[DFT (PBEsol)] TaMo2 (space group Fmmm): lowest optical phonon at the zone centre (negative if imaginary) = 131.4 cm⁻¹, mean linear thermal expansion coefficient at 300 K = 5.130 10⁻⁶/K, mean Grüneisen parameter at 300 K = 1.615, heat capacity at constant pressure at 300 K = 71.70 J/(mol K), entropy at 298.15 K = 91.35 J/(mol K)
[DFT (PBEsol)] hexagonal La₂O₃ (space group P-3m1): lowest optical phonon at the zone centre (negative if imaginary) = 103.9 cm⁻¹, mean linear thermal expansion coefficient at 300 K = 12.60 10⁻⁶/K, thermal expansion coefficient across the c axis at 300 K = 10.46 10⁻⁶/K, thermal expansion coefficient along the c axis at 300 K = 16.88 10⁻⁶/K, mean Grüneisen parameter at 300 K = 1.982, heat capacity at constant pressure at 300 K = 110.10 J/(mol K); vs measured: linear thermal expansion coefficient = 11.9 10⁻⁶/K (hexagonal), linear thermal expansion coefficient = 11.9 10⁻⁶/K (298 to 1053 K), heat capacity = 108.8 J/(mol K) (298.15 K, evaluated compilation)
[self-consistent phonons (a learned potential corrected by r2SCAN+rVV10, on DFT's structure as the potential relaxed it when warm)] hexagonal K₃Bi (space group P6₃/mmc), temperature: 600: lowest static frequency in the superlattice at 600 K by SCPH in a potential corrected to r2SCAN = 14 cm⁻¹, static frequency of the softest mode that doubles the cell at 600 K by SCPH in a potential corrected to r2SCAN = 17 cm⁻¹, static frequency of the lowest optical mode at Γ at 600 K by SCPH in a potential corrected to r2SCAN = 27 cm⁻¹, anharmonicity σ at 600 K by SCPH in a potential corrected to r2SCAN+rVV10 = 0.45, vibrational free energy at 600 K by SCPH in a potential corrected to r2SCAN = -275.9 meV per atom, vibrational entropy at 600 K by SCPH in a potential corrected to r2SCAN = 276.8 J/(mol K)
[DFT (PBEsol)] trigonal calcium antimonide (Ca₃Sb₂) (space group P-3m1): lowest optical phonon at the zone centre (negative if imaginary) = 80.55 cm⁻¹, mean linear thermal expansion coefficient at 300 K = 19.17 10⁻⁶/K, mean Grüneisen parameter at 300 K = 1.563, heat capacity at constant pressure at 300 K = 123.55 J/(mol K), entropy at 298.15 K = 199.55 J/(mol K); vs measured: Ca3Sb2 (phase not stated): standard entropy = 157.4 J/(mol K) (298 K)
[PET-OMAD-S (machine-learned potential)] tetragonal S1 Te1 Zn2 (space group P-4m2): mean linear thermal expansion coefficient at 300 K = 9.384 10⁻⁶/K, mean Grüneisen parameter at 300 K = 1.010, heat capacity at constant pressure at 300 K = 94.44 J/(mol K), entropy at 298.15 K = 141.52 J/(mol K)
[PBEsol, quasi-harmonic to first order, at constant pressure] B1 DyAs: heat capacity at constant pressure at 300 K by PBEsol = 48.8 J/(mol K)
[DFT (PBEsol)] B1 KCl, P = 2 GPa: mean linear thermal expansion coefficient at 300 K = 23.74 10⁻⁶/K, mean Grüneisen parameter at 300 K = 1.405, heat capacity at constant pressure at 300 K = 49.52 J/(mol K), entropy at 298.15 K = 76.66 J/(mol K); vs measured: KCl (Fm-3m) at ambient pressure: Grüneisen parameter = 1.47 (single crystal, 283 K, differential thermal expansion), heat capacity = 50 J/(mol K), standard entropy = 82.59 J/(mol K) (298.15 K); KCl (rocksalt, Fm-3m) at ambient pressure: linear thermal expansion coefficient = 37 10⁻⁶/K (293 K)
[DFT (PBEsol)] rhombohedral sodium indium oxide (NaInO₂) (space group R-3m): lowest optical phonon at the zone centre (negative if imaginary) = 146.6 cm⁻¹, mean linear thermal expansion coefficient at 300 K = 13.97 10⁻⁶/K, thermal expansion coefficient across the c axis at 300 K = 10.31 10⁻⁶/K, thermal expansion coefficient along the c axis at 300 K = 21.31 10⁻⁶/K, mean Grüneisen parameter at 300 K = 1.434, heat capacity at constant pressure at 300 K = 85.52 J/(mol K)